{"formula": "MnNi4", "sg": "I4/m", "case": "(110) surface, ending in Mn over Ni", "xc": "r²SCAN", "work function Φ [eV]": 3.71}
{"formula": "PrRh2Zn4", "sg": "P42/mnm", "case": "(211) surface", "xc": "r²SCAN", "work function Φ [eV]": 3.97}
{"formula": "trigonal TiTa6Nb2", "sg": "P-3m1", "case": "(11-20) facet, t_film = 4.6 Å", "xc": "HSE06", "work function Φ [eV]": 4.64}
{"formula": "tetragonal Ca2MgIr4Ge3", "sg": "P-4m2", "case": "(101) facet, top layer half a layer of Ca, then IrGe", "xc": "r²SCAN", "work function Φ [eV]": 3.49}
{"formula": "tetragonal TiMnGa2", "sg": "P4/mmm", "case": "(211) facet", "xc": "r²SCAN", "work function Φ [eV]": 4.13}
{"formula": "Cu3AsSe3S", "sg": "Cm", "case": "(001) surface, ending in half a plane of Cu over SeS", "xc": "r²SCAN", "work function Φ [eV]": 4.94}
{"formula": "Sc2S", "sg": "P4/nmm", "case": "(101) surface, 10.1 Å film", "xc": "GGA-PBEsol", "work function Φ [eV]": 3.43}
{"formula": "Ta2Al", "case": "(101)-oriented film, thickness ≈ 10 Å, B substituted for the outermost Al", "xc": "HSE06", "work function Φ [eV]": 3.57}
{"formula": "rhombohedral Y2C", "sg": "R-3m", "case": "(10-14) facet", "expt.": "Y2C (R-3m): work function = 2.9 eV (polycrystal, photoelectron spectroscopy)", "xc": "LDA", "work function Φ [eV]": 2.99}
{"formula": "Ta2Nb3", "sg": "I4/mmm", "case": "(105) surface", "xc": "r²SCAN", "work function Φ [eV]": 4.67}
{"formula": "cubic Zr3TiO", "sg": "Pm-3m", "case": "(111) facet, top layer half a layer of O, then Zr3Ti", "xc": "r²SCAN", "work function Φ [eV]": 4.23}
{"formula": "hexagonal Ta2V3Si", "sg": "P63/mmc", "case": "(0001) facet, top layer 3 V, then Ta", "xc": "r²SCAN", "work function Φ [eV]": 5.00}
{"formula": "cubic Cr3GaC", "sg": "Pm-3m", "case": "(111) facet, top layer C, then Cr3Ga", "xc": "r²SCAN", "work function Φ [eV]": 5.20}
{"formula": "tetragonal YMnFeGe2", "sg": "I-4m2", "case": "(100) facet, t_film = 3.9 Å", "xc": "GGA-PBEsol", "work function Φ [eV]": 4.12}
{"formula": "orthorhombic YMg10Ag2", "sg": "Fmmm", "case": "(010) facet, top layer half a layer of Ag, then 2 Mg", "xc": "r²SCAN", "work function Φ [eV]": 3.61}
{"formula": "orthorhombic FeAlSi2", "sg": "Cmcm", "case": "(111) facet, top layer Si, then Al", "xc": "r²SCAN", "work function Φ [eV]": 4.42}